SrIn(BF<sub>4</sub>)F<sub>2</sub> [P1, No. 1]
functional: r2SCAN and r2SCAN+rVV10
largest linear electro-optic coefficient: 5.37 pm/V
(n³r)_max: 20.7 pm/V
largest electro-optic n³r normalised to the permittivity along the field: 3.00 pm/V

CrNi<sub>5</sub> [P-62m, No. 189]
functional: DFT-PBEsol
remark: without LO-TO splitting
highest optical phonon frequency at Γ: 314 cm^-1

β-TaON [P21/c]
functional: DFT-HSE06
remark: without LO-TO splitting
highest optical phonon frequency at Γ: 857 cm^-1
observed: highest zone-centre phonon = 835 cm⁻¹ (powder, Raman at ambient conditions)

HfTi<sub>2</sub>Zn<sub>2</sub>Al<sub>2</sub> [C2/m, No. 12], +0.75% biaxial strain in the (001) plane
functional: DFT-r2SCAN
strain energy: 1.233 meV per atom
avg. in-plane stress (+ = tension): 1.621 GPa